Crystal; Space group; System; Functional; Volume [Å³ per atom]; observed
zinc-blende ZnSe; F-43m; +1% biaxial strain in the (110) plane; r2SCAN; 23.0; unstrained ZnSe (F-43m): volume = 22.55 Å³/atom (diffraction)
tetragonal Zn₃Ga₂Cr₁₂Se₂₄; I-4m2; -; r2SCAN; 21.3; -
rhombohedral BeMg₃S₂Se₂; R3m; -; PBEsol; 22.0; -
rhombohedral MnNi₄Ga₂Al; R-3m; -; r2SCAN; 11.9; -